Computed values

Crystal & Space group & System & Functional & Remark & Result & experiment \\
\hline
AgBiSCl2 & Cmcm & - & r2SCAN & - & average volume per atom 24.3 Å³ per atom & volume 24.02 Å³/atom (diffraction) \\
Fm$\bar{3}$m nickel disilicide (110)/I4$_{1}$/a barium tungstate (001) & - & - & r²SCAN+rVV10 & - & minimum atom–atom distance between film and substrate 1.66 Å; potential step due to the interface dipole 1.26 eV & - \\
tetragonal LaNiSb$_{2}$(101) surface & P4/nmm, #129 & top layer Sb, then NiSb & r2SCAN & - & surface energy σ 0.73 J/m2 & - \\
tetragonal AlN (aluminum nitride) & P4$_{2}$/mnm, #136 & - & HSE06 & - & computed band gap 5.20 eV & AlN (phase not stated): band gap 6.28 eV (5 K, direct, optical absorption) \\
orthorhombic Y$_{6}$Pd$_{2}$Ag & Immm, #71 & - & r2SCAN & - & ρλ figure of merit along the worst transport axis 52.1 ×10⁻¹⁶ Ω m² & - \\
tetragonal RbLiU$_{2}$S$_{5}$ & I4/mcm, #140 & temp. 300 K & r2SCAN & - & cubic anharmonicity of the forces at classical thermal amplitudes as a percentage of the harmonic term 17; percentage of the inverse lifetime of heat-carrying phonons due to four-phonon collisions 9; percent of lattice heat conduction due to interband phonon tunneling 9 & - \\
Ir (iridium) & - & (110) biaxial strain, ε = +1.5% & PBEsol & - & average volume per atom 14.4 Å³ per atom & unstrained Ir (Fm-3m): volume 14.15 Å³/atom (diffraction) \\
SbAsSe3 & Pnma & interstitial As, in the growth that favours it most & r²SCAN+rVV10 with HSE06 band edges & further charges may be stable & E$_{form}$ at the VBM (q = +3) -0.37 eV; E$_{form}$ at the VBM (q = +1) 1.23 eV & - \\
rhombohedral NaBa$_{3}$AuO$_{6}$ & R$\bar{3}$c, #167 & - & r2SCAN & - & elastic shear modulus 45.5 GPa; elastic modulus 117 GPa; Poisson's ratio 0.28; calculated density 6.78 g cm⁻³; bulk modulus under hydrostatic loading 90.4 GPa; universal anisotropy index A^U 0.05 & - \\
RbFe3(SeO4)2(OH)6 & R-3m & - & r²SCAN+U & - & dν/dP of the highest-wavenumber mode -18.1 cm-1/GPa; −d ln ω$_{max}$/d ln V -0.22; lowest mode Grüneisen constant from 50 cm-1 upwards -1.9; K 44 GPa & - \\
tetragonal CaY$_{2}$O$_{2}$(107) surface & I4/mmm, #139 & - & PBEsol & - & surface energy σ 0.75 J/m2 & - \\
orthorhombic Ge$_{2}$SeS & Pmc2$_{1}$, #26 & p-type carriers & r²SCAN + SOC & The undoped crystal's own electrons and holes change the coefficient by 10 μV/K or more up to 10¹⁸ per cm³ at 900 K, and the second set's often at heavier doping and lower temperature too. Those values hang on the gap, and on giving electrons and holes the same relaxation time. r2SCAN usually makes a gap too narrow. HSE06 gives these bands a gap of 1.51 eV & thermopower at 600 K for a doping level of 1e+18 cm⁻³ 678 μV/K; thermopower at 600 K for a doping level of 1e+19 cm⁻³ 480 μV/K; thermopower at 600 K for a doping level of 1e+20 cm⁻³ 286 μV/K; thermopower at 600 K for a doping level of 1e+21 cm⁻³ 118 μV/K & - \\
monoclinic C$_{12}$H$_{14}$Br$_{2}$I$_{4}$N$_{2}$Pb & P2$_{1}$/c, #14 & - & r²SCAN shifted to the HSE06 gap + SOC & - & refractive index n$_{b}$ at 589 nm 2.15; refractive index n at 26° from [100] (λ = 589 nm) 2.25; refractive index at 589 nm at 36° to the c axis 2.33 & - \\
tetragonal Co$_{2}$B (dicobalt boride) & I4/mcm, #140 & - & r2SCAN & - & DOS at E$_{F}$ 0.41 per eV per atom & - \\
tetragonal MgMnSe$_{2}$ & P$\bar{4}$m2, #115 & - & r²SCAN+rVV10 & - & single-crystal elastic constant C11 77.9 GPa; single-crystal elastic constant C12 32.9 GPa; single-crystal elastic constant C13 46.6 GPa; single-crystal elastic constant C33 64.9 GPa; single-crystal elastic constant C44 22.7 GPa; single-crystal elastic constant C66 9.3 GPa & - \\
trigonal Nb$_{3}$Fe$_{8}$Sn & P3m1, #156 & - & r2SCAN & - & Nb 4d projected DOS at the Fermi level (states/eV per Nb atom) 1.45; Fe 3d projected DOS at the Fermi level (states/eV per Fe atom) 0.58; Sn 5s projected DOS at the Fermi level (states/eV per Sn atom) 0.026; Sn 5p projected DOS at the Fermi level (states/eV per Sn atom) 0.23 & - \\
tetragonal ruthenium sesquisilicide & - & - & r2SCAN & - & formation energy relative to the convex hull 27 meV/atom; cohesive energy of the solid 5.92 eV per atom; calculated density 6.92 g cm⁻³ & density 6.83 g/cm³ (tetragonal) \\
MgNiGe2O6 & P21/c & - & r²SCAN+U & - & formation energy relative to the convex hull 25 meV/atom; calculated density 4.81 g cm⁻³ & - \\
triclinic CaHfTi$_{2}$O$_{7}$ & P$\bar{1}$, #2 & Hf-on-Ca antisite, Wyckoff position 2i (0.25, 0.5, 0.5) & r²SCAN with HSE06 band edges & further charges may be stable & number of unpaired spins in charge state +2 0.00; number of unpaired spins in charge state +1 1 & - \\
cubic HgSnBi$_{2}$ & Fm$\bar{3}$m, #225 & - & HLE17 & - & mean density of states in a window of roughly ±0.2 eV centred on E$_{F}$ 0.673 states/eV per atom; mean Fermi velocity ⟨v$_{F}$⟩ 7.835 10⁵ m/s & - \\
monoclinic Ba$_{3}$SrMg$_{2}$Si$_{4}$O$_{14}$ & Cm, #8 & - & r2SCAN & - & c-axis hole mass m$_{h}$,c 3.2 m_0; hole effective mass along the a axis 19 m_0; b-axis hole mass m$_{h}$,b 27 m_0 & - \\
trigonal SrAlOsO$_{6}$ & P312, #149 & - & r²SCAN shifted to the HSE06 gap & - & static refractive index n(0) 2.32; optical dielectric constant 5.40; 589 nm refractive index 2.29; double refraction at long wavelengths 0.188; birefringence (λ = 589 nm) 0.458; direct optical absorption onset E$_{onset}$ at 1 μm⁻¹ 1.59 eV & - \\
PtNi3Se6 & R3 & - & HSE06 & - & mean density of states in a window of roughly ±0.2 eV centred on E$_{F}$ 0.417 states/eV per atom & - \\
TiPt2Cu & P4/mmm & - & r2SCAN & the magnetic order is undecided & max. atomic moment 0.48 μ_B; magnetisation μ$_{0M}$ 0.00 T; abs((N_↑ − N_↓)/(N_↑ + N_↓)) at E$_{F}$ 0.00 %; energetic preference for ferromagnetism over the lowest-lying alternative ordering -1 meV per magnetic atom & - \\
cubic Ag$_{7}$Al & Fm$\bar{3}$m, #225 & Ga on the Al site, 1 out of 4 & PBEsol & - & energy of substitution 0.20 eV & - \\
hexagonal HfTaMoSe$_{6}$ & P6$_{3}$/m, #176 & - & r²SCAN+rVV10 & - & net spin moment 0.00 μB per atom & - \\
monoclinic La$_{2}$Nb$_{2}$N$_{3}$ & C2/m, #12 & - & r2SCAN & metallic, and in good metals electrons carry most of the heat & bulk-to-shear modulus ratio 1.76; longitudinal speed of sound 5.74 km s⁻¹; transverse sound velocity 3.26 km s⁻¹; Debye-averaged speed of sound 3.63 km s⁻¹; T$_{D}$ 425 K; κ$_{L}$,min 1.1 W m-1 K-1 & - \\
tetragonal LiYbO$_{2}$ (lithium ytterbium oxide) & I4$_{1}$/amd, #141 & (001) facet, top layer O, then LiYb & r2SCAN & - & depth of empty surface states below the conduction band minimum 0.15 eV; isotropic part of the surface stress tensor (positive for tension) 1.3 N/m & - \\
hexagonal TiFe$_{2}$GaC$_{2}$ & P6$_{3}$/mmc, #194 & - & PBEsol & - & net spin moment 0.00 μB per atom & - \\
trigonal PdAuV$_{2}$S$_{4}$ & P$\bar{3}$m1, #164 & - & r2SCAN & - & shortest Pd–S bond length 2.28 Å; shortest V–S bond length 2.33 Å; shortest Au–S bond length 2.34 Å & - \\
Cs1 S4 Si1 Tm1 & P2$_{1}$2$_{1}$2$_{1}$, no. 19 & - & r²SCAN+rVV10 and r²SCAN & - & single-crystal elastic constant C11 64.0 GPa; single-crystal elastic constant C12 16.8 GPa; single-crystal elastic constant C13 10.7 GPa; single-crystal elastic constant C22 80.7 GPa; single-crystal elastic constant C23 11.7 GPa; single-crystal elastic constant C33 52.7 GPa & - \\
monoclinic K$_{2}$SrThSe$_{4}$ & P2/m, #10 & - & r2SCAN & - & non-SOC r2SCAN band gap 2.39 eV & - \\